Calculated properties

tetragonal CaCo2SiP (I4mm, No. 107) was studied in r2SCAN (remark: metallic, and in good metals electrons carry most of the heat), where its electronic thermal conductivity κ_e at 300 K estimated using the Wiedemann-Franz law equals 40 W/m-K, its ratio of bulk to shear moduli (K/G) equals 1.25, its longitudinal speed of sound equals 6.75 km s⁻¹, its transverse speed of sound equals 4.20 km s⁻¹, its average acoustic velocity equals 4.63 km s⁻¹, its characteristic Debye temperature Θ equals 568 K and its minimum lattice thermal conductivity κ_min equals 1.4 W/m-K.
Within r2SCAN, rhombohedral La2CCl (R-3m, No. 166) (remark: metallic, and in good metals electrons carry most of the heat) is found to have an electronic thermal conductivity κ_e at 300 K estimated using the Wiedemann-Franz law of 16 W/m-K, a ratio of bulk to shear moduli (K/G) of 1.98, a longitudinal speed of sound of 4.46 km s⁻¹, a transverse speed of sound of 2.45 km s⁻¹, an average acoustic velocity of 2.73 km s⁻¹, a characteristic Debye temperature Θ of 283 K and a minimum lattice thermal conductivity κ_min of 0.63 W/m-K.
Within r2SCAN, tetragonal Ba2Nb5O9 (P4/mmm, No. 123) (remark: metallic, and in good metals electrons carry most of the heat) is found to have an electronic thermal conductivity κ_e at 300 K estimated using the Wiedemann-Franz law of 31 W/m-K, a ratio of bulk to shear moduli (K/G) of 1.68, a longitudinal speed of sound of 7.12 km s⁻¹, a transverse speed of sound of 4.10 km s⁻¹, an average acoustic velocity of 4.56 km s⁻¹, a characteristic Debye temperature Θ of 572 K and a minimum lattice thermal conductivity κ_min of 1.5 W/m-K.
Within r2SCAN, cubic Fe2NiSi (F-43m, No. 216) (remark: metallic, and in good metals electrons carry most of the heat) is found to have a PBEsol Wiedemann-Franz electronic thermal conductivity κ_el at 300 K of 67 W/m-K, a ratio of bulk to shear moduli (K/G) of 2.23, a longitudinal speed of sound of 6.74 km s⁻¹, a transverse speed of sound of 3.57 km s⁻¹, an average acoustic velocity of 3.99 km s⁻¹, a characteristic Debye temperature Θ of 532 K and a minimum lattice thermal conductivity κ_min of 1.5 W/m-K.
tetragonal Nb2S (P4/nmm, No. 129) was studied in r2SCAN+rVV10 (remark: metallic, and in good metals electrons carry most of the heat), where its κ_e at 300 K (Wiedemann–Franz, r2SCAN) equals 11 W/m-K, its ratio of bulk to shear moduli (K/G) equals 1.66, its longitudinal speed of sound equals 5.08 km s⁻¹, its transverse speed of sound equals 2.94 km s⁻¹, its average acoustic velocity equals 3.26 km s⁻¹, its characteristic Debye temperature Θ equals 376 K and its minimum lattice thermal conductivity κ_min equals 0.92 W/m-K.
Within r2SCAN, hexagonal Nb4SnB2S (P-6m2, No. 187) (remark: metallic, and in good metals electrons carry most of the heat) is found to have an electronic thermal conductivity κ_e at 300 K estimated using the Wiedemann-Franz law of 31 W/m-K, a ratio of bulk to shear moduli (K/G) of 1.65, a longitudinal speed of sound of 6.49 km s⁻¹, a transverse speed of sound of 3.76 km s⁻¹, an average acoustic velocity of 4.17 km s⁻¹, a characteristic Debye temperature Θ of 500 K and a minimum lattice thermal conductivity κ_min of 1.3 W/m-K.
Within r2SCAN, trigonal LaTiNi2Ge2 (P-3m1, No. 164) (remark: metallic, and in good metals electrons carry most of the heat) is found to have an electronic thermal conductivity κ_e at 300 K estimated using the Wiedemann-Franz law of 16 W/m-K, a ratio of bulk to shear moduli (K/G) of 1.93, a longitudinal speed of sound of 5.34 km s⁻¹, a transverse speed of sound of 2.96 km s⁻¹, an average acoustic velocity of 3.29 km s⁻¹, a characteristic Debye temperature Θ of 379 K and a minimum lattice thermal conductivity κ_min of 0.93 W/m-K.
hexagonal NbAu2 (P6/mmm, No. 191) (at a temperature of 300 K) was studied in r2SCAN (remark: These force constants put the top of the spectrum at 198 cm⁻¹, where frozen waves give 189, so the fit is doubtful; metallic, and in good metals electrons carry most of the heat; the lattice part leaves out scattering by electrons, so may be too high), where its Wiedemann-Franz electronic thermal conductivity κ_el at 300 K in PBEsol with spin-orbit coupling equals 53 W/m-K, its κ_lat (a axis) equals 5.6 W/m-K, its κ_ph ∥ b equals 5.6 W/m-K and its lattice thermal conductivity κ_l in the c direction equals 24 W/m-K.
tetragonal Nb2Cu (P4/nmm, No. 129) was studied in r2SCAN (remark: metallic, and in good metals electrons carry most of the heat), where its electronic thermal conductivity κ_e at 300 K estimated using the Wiedemann-Franz law equals 28 W/m-K, its ratio of bulk to shear moduli (K/G) equals 4.43, its longitudinal speed of sound equals 5.14 km s⁻¹, its transverse speed of sound equals 2.14 km s⁻¹, its average acoustic velocity equals 2.42 km s⁻¹, its characteristic Debye temperature Θ equals 286 K and its minimum lattice thermal conductivity κ_min equals 0.82 W/m-K.
orthorhombic La2Al3Si (Pmm2, No. 25) was studied in r2SCAN (remark: metallic, and in good metals electrons carry most of the heat), where its electronic thermal conductivity κ_e at 300 K estimated using the Wiedemann-Franz law equals 18 W/m-K, its ratio of bulk to shear moduli (K/G) equals 1.30, its longitudinal speed of sound equals 5.77 km s⁻¹, its transverse speed of sound equals 3.56 km s⁻¹, its average acoustic velocity equals 3.93 km s⁻¹, its characteristic Debye temperature Θ equals 403 K and its minimum lattice thermal conductivity κ_min equals 0.85 W/m-K.
Within r2SCAN, tetragonal Mo2NiRu (P4/mmm, No. 123) (remark: metallic, and in good metals electrons carry most of the heat) is found to have an electronic thermal conductivity κ_e at 300 K estimated using the Wiedemann-Franz law of 56 W/m-K, a ratio of bulk to shear moduli (K/G) of 2.25, a longitudinal speed of sound of 6.46 km s⁻¹, a transverse speed of sound of 3.41 km s⁻¹, an average acoustic velocity of 3.81 km s⁻¹, a characteristic Debye temperature Θ of 474 K and a minimum lattice thermal conductivity κ_min of 1.3 W/m-K.
Within r2SCAN, Cu2In (Fd-3m) (remark: metallic, and in good metals electrons carry most of the heat) is found to have an electronic thermal conductivity κ_e at 300 K estimated using the Wiedemann-Franz law of 100 W/m-K, a ratio of bulk to shear moduli (K/G) of 2.15, a longitudinal speed of sound of 4.60 km s⁻¹, a transverse speed of sound of 2.47 km s⁻¹, an average acoustic velocity of 2.75 km s⁻¹, a characteristic Debye temperature Θ of 335 K and a minimum lattice thermal conductivity κ_min of 0.89 W/m-K.
CaIr2B2 (Fddd) was studied in r2SCAN (remark: metallic, and in good metals electrons carry most of the heat), where its electronic thermal conductivity κ_e at 300 K estimated using the Wiedemann-Franz law equals 23 W/m-K, its ratio of bulk to shear moduli (K/G) equals 2.91, its longitudinal speed of sound equals 5.20 km s⁻¹, its transverse speed of sound equals 2.53 km s⁻¹, its average acoustic velocity equals 2.84 km s⁻¹, its characteristic Debye temperature Θ equals 346 K and its minimum lattice thermal conductivity κ_min equals 0.95 W/m-K.
orthorhombic Sr2Pd3P3 (Immm, No. 71) was studied in r2SCAN (remark: metallic, and in good metals electrons carry most of the heat), where its electronic thermal conductivity κ_e at 300 K estimated using the Wiedemann-Franz law equals 15 W/m-K, its ratio of bulk to shear moduli (K/G) equals 2.05, its longitudinal speed of sound equals 5.07 km s⁻¹, its transverse speed of sound equals 2.76 km s⁻¹, its average acoustic velocity equals 3.08 km s⁻¹, its characteristic Debye temperature Θ equals 342 K and its minimum lattice thermal conductivity κ_min equals 0.82 W/m-K.
AlB2-type zirconium diboride (at a temperature of 300 K) was studied in r2SCAN (remark: metallic, and in good metals electrons carry most of the heat; the lattice part leaves out scattering by electrons, so may be too high), where its electronic thermal conductivity κ_e at 300 K estimated using the Wiedemann-Franz law equals 140 W/m-K, its κ_lat (a axis) equals 94 W/m-K, its κ_ph ∥ b equals 94 W/m-K and its lattice thermal conductivity κ_l in the c direction equals 83 W/m-K. Experimentally, it has a thermal conductivity of 140 W/(m K) (single crystal, in the basal plane, 298 K) and a thermal conductivity of 98 W/(m K) (single crystal, along c, 298 K).
tetragonal Ta4GaSi (I422, No. 97) was studied in r2SCAN (remark: metallic, and in good metals electrons carry most of the heat), where its electronic thermal conductivity κ_e at 300 K estimated using the Wiedemann-Franz law equals 18 W/m-K, its ratio of bulk to shear moduli (K/G) equals 1.64, its longitudinal speed of sound equals 5.32 km s⁻¹, its transverse speed of sound equals 3.08 km s⁻¹, its average acoustic velocity equals 3.42 km s⁻¹, its characteristic Debye temperature Θ equals 401 K and its minimum lattice thermal conductivity κ_min equals 0.99 W/m-K.
Within r2SCAN, tetragonal Sr2CaZn3 (P4/mmm, No. 123) (remark: metallic, and in good metals electrons carry most of the heat) is found to have an electronic thermal conductivity κ_e at 300 K estimated using the Wiedemann-Franz law of 28 W/m-K, a ratio of bulk to shear moduli (K/G) of 1.55, a longitudinal speed of sound of 3.70 km s⁻¹, a transverse speed of sound of 2.18 km s⁻¹, an average acoustic velocity of 2.41 km s⁻¹, a characteristic Debye temperature Θ of 237 K and a minimum lattice thermal conductivity κ_min of 0.49 W/m-K.
Within r2SCAN, cubic Fe15Pd (Pm-3m, No. 221) (remark: metallic, and in good metals electrons carry most of the heat) is found to have a PBEsol Wiedemann-Franz electronic thermal conductivity κ_el at 300 K of 61 W/m-K, a ratio of bulk to shear moduli (K/G) of 2.70, a longitudinal speed of sound of 5.73 km s⁻¹, a transverse speed of sound of 2.85 km s⁻¹, an average acoustic velocity of 3.20 km s⁻¹, a characteristic Debye temperature Θ of 417 K and a minimum lattice thermal conductivity κ_min of 1.2 W/m-K.
tetragonal MgNiP (P4/nmm, No. 129) was studied in r2SCAN (remark: metallic, and in good metals electrons carry most of the heat), where its electronic thermal conductivity κ_e at 300 K estimated using the Wiedemann-Franz law equals 27 W/m-K, its ratio of bulk to shear moduli (K/G) equals 1.88, its longitudinal speed of sound equals 6.64 km s⁻¹, its transverse speed of sound equals 3.71 km s⁻¹, its average acoustic velocity equals 4.13 km s⁻¹, its characteristic Debye temperature Θ equals 510 K and its minimum lattice thermal conductivity κ_min equals 1.3 W/m-K.
tetragonal Ca2Pt3ZnSi4 (P-4m2, No. 115) was studied in r2SCAN (remark: metallic, and in good metals electrons carry most of the heat), where its electronic thermal conductivity κ_e at 300 K estimated using the Wiedemann-Franz law equals 30 W/m-K, its ratio of bulk to shear moduli (K/G) equals 2.87, its longitudinal speed of sound equals 4.79 km s⁻¹, its transverse speed of sound equals 2.34 km s⁻¹, its average acoustic velocity equals 2.63 km s⁻¹, its characteristic Debye temperature Θ equals 302 K and its minimum lattice thermal conductivity κ_min equals 0.78 W/m-K.
Within r2SCAN, cubic PtIn2 (Fm-3m, No. 225) (at a temperature of 300 K) (remark: metallic, and in good metals electrons carry most of the heat; the lattice part leaves out scattering by electrons, so may be too high) is found to have an electronic thermal conductivity κ_e at 300 K estimated using the Wiedemann-Franz law of 130 W/m-K, a lattice thermal conductivity of 5.4 W/m-K, a κ_L (isotopically pure) of 5.4 W/m-K, a lattice thermal conductivity at a grain size of 100 nm of 3.5 W/m-K, a thermal diffusivity of the lattice of 2.9 mm²/s, a heat capacity at constant volume (C_v) of 1.84 MJ/(m³ K) and a heat-capacity-weighted anharmonic linewidth (% of frequency) of 1.7.
Within r2SCAN, rhombohedral Sc2CuAl3 (R-3m, No. 166) (remark: metallic, and in good metals electrons carry most of the heat) is found to have an electronic thermal conductivity κ_e at 300 K estimated using the Wiedemann-Franz law of 47 W/m-K, a ratio of bulk to shear moduli (K/G) of 1.39, a longitudinal speed of sound of 7.19 km s⁻¹, a transverse speed of sound of 4.36 km s⁻¹, an average acoustic velocity of 4.81 km s⁻¹, a characteristic Debye temperature Θ of 557 K and a minimum lattice thermal conductivity κ_min of 1.3 W/m-K.
Within r2SCAN, tetragonal TaNb2W5 (I4/mmm, No. 139) (remark: metallic, and in good metals electrons carry most of the heat) is found to have an electronic thermal conductivity κ_e at 300 K estimated using the Wiedemann-Franz law of 180 W/m-K, a ratio of bulk to shear moduli (K/G) of 2.58, a longitudinal speed of sound of 5.01 km s⁻¹, a transverse speed of sound of 2.53 km s⁻¹, an average acoustic velocity of 2.83 km s⁻¹, a characteristic Debye temperature Θ of 331 K and a minimum lattice thermal conductivity κ_min of 0.86 W/m-K.
orthorhombic MgCuAl2 (Cmcm, No. 63) was studied in r2SCAN (remark: metallic, and in good metals electrons carry most of the heat), where its electronic thermal conductivity κ_e at 300 K estimated using the Wiedemann-Franz law equals 120 W/m-K, its ratio of bulk to shear moduli (K/G) equals 1.65, its longitudinal speed of sound equals 6.59 km s⁻¹, its transverse speed of sound equals 3.82 km s⁻¹, its average acoustic velocity equals 4.24 km s⁻¹, its characteristic Debye temperature Θ equals 499 K and its minimum lattice thermal conductivity κ_min equals 1.2 W/m-K.
rhombohedral dimolybdenum carbide (R-3m, No. 166) was studied in r2SCAN (remark: metallic, and in good metals electrons carry most of the heat), where its electronic thermal conductivity κ_e at 300 K estimated using the Wiedemann-Franz law equals 51 W/m-K, its ratio of bulk to shear moduli (K/G) equals 2.49, its longitudinal speed of sound equals 6.95 km s⁻¹, its transverse speed of sound equals 3.56 km s⁻¹, its average acoustic velocity equals 3.98 km s⁻¹, its characteristic Debye temperature Θ equals 513 K and its minimum lattice thermal conductivity κ_min equals 1.5 W/m-K. Experiment gives Mo2C (Pbcn) a longitudinal speed of sound of 6.906 km/s (polycrystal, ultrasonic pulse-echo), a transverse speed of sound of 3.905 km/s (polycrystal, ultrasonic pulse-echo) and a mean speed of sound of 4.343 km/s (polycrystal, ultrasonic pulse-echo). Experiment gives MoC0.5 (α-Mo2C, orthorhombic, Pbcn) a Debye temperature of 473 K (calorimetric, carbon ordered, low-temperature heat capacity).
Within r2SCAN, tetragonal Nd2MgNi2 (P4/mbm, No. 127) (remark: metallic, and in good metals electrons carry most of the heat) is found to have an electronic thermal conductivity κ_e at 300 K estimated using the Wiedemann-Franz law of 14 W/m-K, a ratio of bulk to shear moduli (K/G) of 2.56, a longitudinal speed of sound of 3.87 km s⁻¹, a transverse speed of sound of 1.96 km s⁻¹, an average acoustic velocity of 2.19 km s⁻¹, a characteristic Debye temperature Θ of 234 K and a minimum lattice thermal conductivity κ_min of 0.56 W/m-K.
Mn3Sn2 (Pnma) (at 300 K) was studied in r2SCAN (remark: metallic, and in good metals electrons carry most of the heat; the lattice part leaves out scattering by electrons, so may be too high), where its PBEsol Wiedemann-Franz electronic thermal conductivity κ_el at 300 K equals 5.6 W/m-K, its κ_lat (a axis) equals 2.0 W/m-K, its κ_ph ∥ b equals 2.1 W/m-K and its lattice thermal conductivity κ_l in the c direction equals 1.9 W/m-K.
orthorhombic Y2Pt2Cu (Immm, No. 71) was studied in r2SCAN (remark: metallic, and in good metals electrons carry most of the heat), where its electronic thermal conductivity κ_e at 300 K estimated using the Wiedemann-Franz law equals 28 W/m-K, its ratio of bulk to shear moduli (K/G) equals 3.59, its longitudinal speed of sound equals 4.02 km s⁻¹, its transverse speed of sound equals 1.81 km s⁻¹, its average acoustic velocity equals 2.05 km s⁻¹, its characteristic Debye temperature Θ equals 224 K and its minimum lattice thermal conductivity κ_min equals 0.58 W/m-K.
Within r2SCAN, orthorhombic Ca2CuAu (Amm2, No. 38) (remark: metallic, and in good metals electrons carry most of the heat) is found to have an electronic thermal conductivity κ_e at 300 K estimated using the Wiedemann-Franz law of 60 W/m-K, a ratio of bulk to shear moduli (K/G) of 2.21, a longitudinal speed of sound of 3.60 km s⁻¹, a transverse speed of sound of 1.91 km s⁻¹, an average acoustic velocity of 2.14 km s⁻¹, a characteristic Debye temperature Θ of 219 K and a minimum lattice thermal conductivity κ_min of 0.49 W/m-K.
Within r2SCAN, tetragonal ordered MgZr0.5Ti0.5 (P4mm, No. 99) (remark: metallic, and in good metals electrons carry most of the heat) is found to have an electronic thermal conductivity κ_e at 300 K estimated using the Wiedemann-Franz law of 29 W/m-K, a ratio of bulk to shear moduli (K/G) of 2.21, a longitudinal speed of sound of 5.22 km s⁻¹, a transverse speed of sound of 2.77 km s⁻¹, an average acoustic velocity of 3.10 km s⁻¹, a characteristic Debye temperature Θ of 333 K and a minimum lattice thermal conductivity κ_min of 0.78 W/m-K.
Within r2SCAN, tetragonal MnCu3 (I4/mmm, No. 139) (remark: metallic, and in good metals electrons carry most of the heat) is found to have a PBEsol Wiedemann-Franz electronic thermal conductivity κ_el at 300 K of 180 W/m-K, a ratio of bulk to shear moduli (K/G) of 2.44, a longitudinal speed of sound of 5.10 km s⁻¹, a transverse speed of sound of 2.63 km s⁻¹, an average acoustic velocity of 2.94 km s⁻¹, a characteristic Debye temperature Θ of 380 K and a minimum lattice thermal conductivity κ_min of 1.1 W/m-K.
cubic thulium dihydride (Fm-3m, No. 225) was studied in r2SCAN (remark: metallic, and in good metals electrons carry most of the heat), where its electronic thermal conductivity κ_e at 300 K estimated using the Wiedemann-Franz law equals 51 W/m-K, its ratio of bulk to shear moduli (K/G) equals 1.46, its longitudinal speed of sound equals 4.55 km s⁻¹, its transverse speed of sound equals 2.72 km s⁻¹, its average acoustic velocity equals 3.01 km s⁻¹, its characteristic Debye temperature Θ equals 406 K and its minimum lattice thermal conductivity κ_min equals 1.1 W/m-K.